HSE06 with spin-orbit coupling run on Ag4PbSI4 (P3m1) finished: HSE06 single-axis weight of the spin polarisation at the bottom of the conduction band = 50 %, spin splitting at the bottom of the conduction band with the HSE06 hybrid functional = 334 meV, E_g (HSE06+SOC) = 1.16 eV, HSE06 spin splitting at the valence band maximum = 0.000 meV, HSE06 Rashba coefficient α_R at the CBM = 2.00 eV Å, HSE06 Rashba coefficient α_R at the VBM = 0.01 eV Å
HSE06 with spin-orbit coupling run on I3 P1 Pb1 Zn2 (No. 38) finished: HSE06 single-axis weight of the spin polarisation at the bottom of the conduction band = 81 %, spin splitting at the bottom of the conduction band with the HSE06 hybrid functional = 51 meV, E_g (HSE06+SOC) = 1.33 eV, HSE06 spin splitting at the valence band maximum = 21 meV, HSE06 Rashba coefficient α_R at the CBM = 0.73 eV Å, overall weight of one spin axis in the CB-edge spin texture with the HSE06 hybrid functional = 78 %
HSE06 with spin-orbit coupling run on As1 K1 Sn1 (No. 186) finished: HSE06 single-axis weight of the spin polarisation at the bottom of the conduction band = 50 %, spin splitting at the bottom of the conduction band with the HSE06 hybrid functional = 8 meV, E_g (HSE06+SOC) = 0.78 eV, HSE06 VB-edge uniaxial spin fraction = 50 %, HSE06 spin splitting at the valence band maximum = 56 meV, HSE06 Rashba coefficient α_R at the CBM = 0.60 eV Å [experiment: optical gap = 0.65 eV (from a Tauc plot for an indirect gap, at an unstated temperature, by diffuse reflectance)]
HSE06 with spin-orbit coupling run on Br5 Cd3 I1 (No. 8) finished: HSE06 single-axis weight of the spin polarisation at the bottom of the conduction band = 51 %, spin splitting at the bottom of the conduction band with the HSE06 hybrid functional = 0.000 meV, E_g (HSE06+SOC) = 3.52 eV, HSE06 VB-edge uniaxial spin fraction = 99 %, HSE06 spin splitting at the valence band maximum = 7 meV, HSE06 Rashba coefficient α_R at the CBM = 0.09 eV Å